When O24 V1 Zr11 (P1, No. 1) is calculated with r2SCAN+U, the width of the fully spin-polarized energy window below the VBM is 1.08 eV and the onset of opposite-spin states above the bottom of the conduction band is 0.73 eV.
We ran DFT (LDA) on Co1 Cu2 S4 Si1 (I-42m, No. 121) (remark: not the ground state) and found that its magnetic moment is 0.4 μ_B/atom.
We ran DFT (r2SCAN) on NiSe (R3m) and found that its V/N is 16 A^3/atom. As measured, NiSe (P63/mmc) has a volume of 15.51 Å³/atom (diffraction).
We ran r2SCAN+rVV10 on C16H16Cl2N4O6 (P-1) and found that its elastic tensor component C11 is 24.1 GPa, its elastic tensor component C12 is 15.6 GPa, its elastic tensor component C13 is 12.0 GPa, its elastic tensor component C22 is 29.9 GPa, its elastic tensor component C23 is 11.1 GPa and its elastic tensor component C33 is 28.1 GPa.
When Cl6 Fr2 Na1 Pm1 (Fm-3m, No. 225) is calculated with r2SCAN+rVV10, the density of states effective mass for electrons is 4.1 m0, the effective density of states at the conduction band edge at room temperature is 2.1e+20 cm⁻³, the energy difference between the first and second conduction bands is 0.00 eV, the hole effective mass m_h* is 2.6 m0, the DOS effective mass m*_DOS (holes) is 9.8 m0 and the effective density of states in the valence band at room temperature is 7.7e+20 cm⁻³.
When Ge3 Pt4 Si1 Ta2 Zr2 (P1, No. 1) (2 + 2 superlattice) is calculated with DFT (r2SCAN), the mean nearest-neighbour (NN) distance of tantalum for a coordination number of 15 is 3.038 Å.
When In1 Na1 Te2 (I4/mcm, No. 140) is calculated with PBE0, the enthalpy of formation is -0.7 eV per atom.
We ran r2SCAN+rVV10 on CaRuB (P4/nmm) and found that its closest Ru–B contact distance is 2.09 Å and its closest Ca–B contact distance is 2.93 Å.